First-principles data

| Formula | Space group | Case | observed | Theory | Cell volume per atom [Å^3/atom] |
|---|---|---|---|---|---|
| V3Sn | P4/mmm, no. 123 | - | V3Sn (Pm-3n): volume = 15.44 Å³/atom (diffraction) | PET-OMat-S (machine-learned potential) | 15.4 |
| W2IrCo | I4/mmm, no. 139 | - | - | vdW-DF-cx | 13.8 |
| Ti5Sb | Cmmm | - | - | r²SCAN | 17.8 |
| LiAuSe | Fddd, no. 70 | - | - | r²SCAN | 21.5 |
| D022 VNi3 | I4/mmm | -1.5% biaxial strain in the (001) plane | unstrained VNi3 (I4/mmm): volume = 11.14 Å³/atom (diffraction) | PET-OMAD-S (machine-learned potential) | 10.6 |
| Pd4Cu3In2 | C2/m, no. 12 | - | - | GGA-PBEsol | 14.6 |
| KV2O4(IO3)3 | Ima2, no. 46 | - | volume = 15.30 Å³/atom (293 K, diffraction) | MS2 | 14.9 |
| NiAs-type NiTe | P63/mmc | - | volume = 18.45 Å³/atom (diffraction) | r2SCAN+rVV10 | 18.0 |
| FeCrO3 | R-3c | random alloy | - | r2SCAN+U | 9.9 |
| MgB2SeS3 | Cm, no. 8 | +1.5% (100) biaxial strain | - | PET-OMat-S+D3(BJ) (machine-learned potential) | 17.6 |
| MgRu2Si | Cmcm, no. 63 | - | - | r²SCAN | 14.2 |
| Nb3MoO6 | P1, no. 1 | - | - | r2SCAN+U | 11.6 |